Calculated properties

At the r2SCAN level, Sr2MgPd3As4 (space group P-4m2) shows a field gradient Vzz (Sr) of 1.76 ×10²¹ V/m², a field gradient's asymmetry (Sr) of 0.42, a quadrupole coupling size (Sr) of 13.0 MHz, a highest NQR line (Sr) of 2.13 MHz, a field gradient Vzz (Mg) of 0.05 ×10²¹ V/m² and a field gradient's asymmetry (Mg) of 0.00.

At the r2SCAN level, Ga<sub>3</sub>La<sub>3</sub>Zn (space group C2/m) shows a states at the Fermi level per eV per atom of its element (La 5d) of 0.76, a states at the Fermi level per eV per atom of its element (La 4f) of 0.076, a states at the Fermi level per eV per atom of its element (Zn 3d) of 0.010, a states at the Fermi level per eV per atom of its element (Ga 4s) of 0.017 and a states at the Fermi level per eV per atom of its element (Ga 4p) of 0.37.

According to r2SCAN, AgBaZn (space group P6<sub>3</sub>/mmc) has a plasma frequency of 4.72 eV, a rms Fermi velocity of 6.21 ×10⁵ m/s, a resistivity times mean free path of 14.9 ×10⁻¹⁶ Ω m², a lowest plasma frequency of 3.92 eV, a highest plasma frequency of 5.07 eV and a resistivity times mean free path along best axis of 13.8 ×10⁻¹⁶ Ω m².

According to r2SCAN, rock-salt CaS has a static dielectric constant of 10.8. In experiments on it, the static permittivity is 9.3.

At the r2SCAN level, InPt<sub>6</sub>Zn (space group P4/mmm) shows an interband ε2 (0.5 eV) of 29, an interband ε2 (0.75 eV) of 30, an interband ε2 (1 eV) of 31, an interband ε2 (1.25 eV) of 29, an interband ε2 (1.5 eV) of 29 and an interband ε2 (2 eV) of 37.

According to r2SCAN, the (11-20) MoN<sub>3</sub>Ta<sub>2</sub> surface (space group P-6m2) (8.7 Å film) has a mean distance to the nearest neighbour of 2.126 Å, a distance between the film's outermost nuclei of 7.167 Å and a shortest distance between two atoms of 2.045 Å.

At the r2SCAN+rVV10 level, Br<sub>2</sub>CuFRb (space group P2<sub>1</sub>/m) shows a volume of 24.5 Å³/atom.

At the r2SCAN level, Ba<sub>2</sub>MoO<sub>5</sub> (space group Pna2<sub>1</sub>) shows a mean linear thermal expansion (100 K) of 12.1 ppm/K, a mean linear thermal expansion (200 K) of 14.8 ppm/K, a mean linear thermal expansion (300 K) of 15.6 ppm/K, a mean linear thermal expansion (400 K) of 15.9 ppm/K, a mean linear thermal expansion (500 K) of 16.1 ppm/K and a mean linear thermal expansion (700 K) of 16.3 ppm/K.

According to HSE06+SOC, the Al<sub>0.5625</sub>Ga<sub>0.4375</sub>As<sub>0.9375</sub>Sb<sub>0.0625</sub>–In<sub>0.1875</sub>Ga<sub>0.8125</sub>As<sub>0.9375</sub>Sb<sub>0.0625</sub> heterointerface on a (001) InP substrate has an electron barrier from the first layer into the second of -0.650 eV, a hole barrier from the first layer into the second of -0.247 eV, a theoretical first layer's gap of 1.445 eV and a theoretical second layer's gap of 0.548 eV.

According to PBE0, F<sub>5</sub>LuZn (space group C2/c) has a formation energy of -3.47 eV/atom.

According to r2SCAN, GeNi<sub>2</sub>Se<sub>4</sub> (space group Pnma) has a distance to the next valence band of its spin of 0.02 eV.

According to mBEEF, Hf3S4Te2 (space group C2/m) (+2% biaxial strain in the (100) plane, other dimensions held) has a density of states within about 0.2 eV of the Fermi level of 0.072 states/eV per atom.

At the TASK level, trigonal Re4S5Se2Te (space group No. 156) shows a density of states within about 0.4 eV of the Fermi level of 0.729 states/eV per atom.

According to r2SCAN+U, Cl<sub>2</sub>F<sub>2</sub>FeK<sub>2</sub> (space group C2/m) has an electrons per atom (filled shells, F 2p) of 5.7 and a band centre from the valence band top (filled shells, F 2p) of -3.92 eV.

At the LAK level, BiIn<sub>2</sub>Sr<sub>2</sub> (space group Cmmm) shows a density of states within about 0.2 eV of the Fermi level of 0.419 states/eV per atom.

At the r2SCAN level, La4AgGa (space group P4/mcc) shows a mean Bader basin volume (La) of 31.3 Å³, a mean Bader basin volume (Ag) of 27.7 Å³ and a mean Bader basin volume (Ga) of 26.7 Å³.

At the r2SCAN level, Cd<sub>3</sub>Lu (space group Cmcm) shows a volume of 22.4 Å³/atom. Measurements on it find a volume of 22.39 Å³/atom (diffraction).

According to r2SCAN+rVV10, S<sub>2</sub>Sn (space group P2<sub>1</sub>/c) has a bulk modulus of 11 GPa. In the lab, S2Sn (berndtite, P-3m1) shows a bulk modulus of 29 GPa (single crystal, linear P-V fit to 5 GPa, static compression).

According to r2SCAN+rVV10, a film of trigonal Ta<sub>2</sub>C(0001) on rhombohedral B<sub>6</sub>P(01-12) (remark: this method failed a lab check: work of separation) has a work of separation of 5.03 J/m².

At the r2SCAN+rVV10 level, Ta<sub>5</sub>Te<sub>2</sub> (space group I4/mmm) shows a states at Fermi level with spin-orbit coupling of 0.59 per eV per atom.

At the r2SCAN+rVV10 level, a film of tetragonal KrF<sub>2</sub>(112) on trigonal SiO<sub>2</sub>(01-11), lattice match 2 shows a shortest distance across of 1.57 Å.

According to r2SCAN, Gd3GaO (space group Pm-3m) has a bulk modulus of 85 GPa.

At the r2SCAN+rVV10 level, a-ZTO (Sn:Zn = 63:37) (remark: a learned potential made the glass) shows a Cahill-Pohl minimum thermal conductivity at 300 K of 0.96 W/(m K), a Cahill-Pohl minimum thermal conductivity at high temperature of 1.1 W/(m K), a longitudinal speed of sound of 5.11 km/s and a transverse speed of sound of 2.66 km/s.

At the r2SCAN+rVV10 level, AlAsBeTe (space group P3m1) shows a magnetic moment of 0.00 μB/atom.

At the HSEsol level, Ge<sub>3</sub>PbSi<sub>6</sub> (space group Imm2) shows a theoretical smallest direct gap of 0.302 eV.

At the r2SCAN+rVV10 level, AgAsSe3 (space group P21) shows a volume of 24.7 Å³/atom.

At the PBEsol+U level, EuKO<sub>3</sub>Pd (space group C2/m) shows a strongest infrared line of 696 cm-1, a strongest infrared line's intensity of 976 km/mol, a total infrared intensity of 3590 km/mol and a highest polar longitudinal frequency of 753 cm-1.

According to r2SCAN, L21 AlCo<sub>2</sub>Ta (-0.75% biaxial strain in the (001) plane) has a density of states within about 0.2 eV of the Fermi level of 0.206 states/eV per atom, a mean Fermi velocity of 4.920 10⁵ m/s, a spin polarisation near the Fermi level of 100 %, a largest spin moment on one atom of 1.162 μB, an energy relative to the unstrained cell of 1.552 meV/atom and a mean in-plane stress, positive in tension of -2.591 GPa. In experiments on unstrained AlCo2Ta (Fm-3m), the ordered moment is 0.75 μB (for Co).

At the r2SCAN level, FeGa<sub>3</sub>La (space group I4mm) shows a volume of 19.5 Å³/atom.

At the r2SCAN level, Ir<sub>2</sub>Si<sub>2</sub>Y (space group I4/mmm) shows a percent change of axes for 1 percent of volume (a) of 0.30 and a percent change of axes for 1 percent of volume (c) of 0.40.

At the r2SCAN level, delafossite CuInO<sub>2</sub> (space group R-3m) shows a volume of 13.7 Å³/atom. In the lab, it shows a volume of 13.60 Å³/atom (diffraction).

According to r2SCAN+U and HSE06, Mn<sub>2</sub>O<sub>6</sub>SnTi (space group R3) has a highest polar longitudinal frequency of 736 cm-1.